Calculations on a film of cubic TiN(100) on cubic CaSe(100) with r2SCAN+rVV10 (remark: this method failed a lab check: work of separation) yield an ideal work of separation of 0.521 J/m².
With r2SCAN+U, we obtain for CaFeO3 (space group Imma) an unscreened free-carrier plasma energy ħω_p of 2.98 eV, a lowest bare plasma energy over all polarisations of 2.78 eV, a lowest plasmon energy of 4.48 eV, an above-plasmon transparency window width of 0.00 eV, a solar-weighted absorptance of an optically thick sample of 66 % and a visible light transmittance of a 10 nm film of 57 %.
With WC, we obtain for Ta₂SiP₃ (space group P4̄m2, tetragonal) a calculated bandgap energy of 0.00 eV.
Calculations on Ge₂S₃H₂ (space group R3̄, rhombohedral) (pressurized to 4.5 GPa) with HSE06+D3 yield a ΔV/V of -20.65 %.
With r2SCAN+D3, we obtain for zincblende CuI a V/N of 26.7 Å^3/atom. In the lab, it shows a volume of 29.08 Å³/atom (diffraction).
With r2SCAN, we obtain for intermetallic ScCu₂ (space group I4/mmm, tetragonal) a superconducting T_c for a Coulomb pseudopotential of 0.10 of 0.00 K and a superconducting T_c for a Coulomb pseudopotential of 0.16 of 0.00 K.
With r2SCAN, we obtain for intermetallic MgAg₂Zn₂ (space group C2/m, monoclinic) a real part of the dielectric function at 633 nm of -16 and an imaginary dielectric function ε_2(633 nm) of 20.
Calculations on intermetallic Ti₅Ni₄Ir (space group P4/mmm, tetragonal) with r2SCAN yield a reflectance at a wavelength of 450 nm of 50 %, a reflectance at a wavelength of 550 nm of 42 %, a reflectance at a wavelength of 633 nm of 39 % and a reflectance at a wavelength of 650 nm of 41 %.
Calculations on CuGePS (space group R3m, rhombohedral) (300 K) with r2SCAN yield a frequency at which the normalised accumulated lattice thermal conductivity reaches 50% of 53 1/cm and a frequency at which the normalised accumulated lattice thermal conductivity reaches 90% of 115 1/cm.
With r2SCAN+rVV10, we obtain for W₃MoSe₄S₄ (space group P6̄m2, hexagonal) an energy above the convex hull of 29 meV/atom, a cohesion energy of 5.30 eV per atom, a theoretical density of 7.82 g/cm3 and a ΔE_f with SOC of -0.753 eV per atom.
With r2SCAN, we obtain for the molybdenum carbide Mo₂C (space group P3̄1m, trigonal) an average vibrational frequency of the molybdenum atoms of 184 1/cm and an average vibrational frequency of the carbon atoms of 604 1/cm.
With r2SCANh, we obtain for Sc2W3O12 (space group Pbcn) a V/N of 18.3 Å^3/atom. Experimentally, Sc2W3O12 (Pbcn) has a volume of 18.19 Å³/atom (100 K, diffraction).
With r2SCAN, we obtain for the gallium hafnium sulfide GaHf₅S₈ (space group C2/m, monoclinic) an unscreened free-carrier plasma energy ħω_p of 2.31 eV, a lowest bare plasma energy over all polarisations of 1.31 eV, a lowest plasmon energy of 20.20 eV, a solar-weighted absorptance of an optically thick sample of 61 %, a visible light transmittance of a 10 nm film of 64 % and a width of the photon-energy range with hyperbolic dispersion of 0.00 eV.
With r2SCAN+rVV10, we obtain for C₁₄H₂₀Cl₄N₂O₄U (space group P1̄, triclinic) an energy above the convex hull of 180 meV/atom, a cohesion energy of 4.67 eV per atom, a theoretical density of 2.24 g/cm3 and a ΔE_f with SOC of -0.519 eV per atom.
Calculations on chalcopyrite CdGeAs₂ ([001], [110] shear strain component = +2.4%) with HSE06 yield a calculated bandgap energy of 0.44 eV. Measurements on unstrained CdGeAs2 (I-42d) find a band gap of 0.53 eV (0 K).
With r2SCAN, we obtain for Sr2Ni4GeSb3 (space group P-4m2) a Sr 4d PDOS at E_F (states/eV/Sr atom) of 0.36, a Ni 3d PDOS at E_F (states/eV/Ni atom) of 0.65, a Ge 4s PDOS at E_F (states/eV/Ge atom) of 0.10, a Ge 4p PDOS at E_F (states/eV/Ge atom) of 0.30, a Sb 5s PDOS at E_F (states/eV/Sb atom) of 0.036 and a Sb 5p PDOS at E_F (states/eV/Sb atom) of 0.41.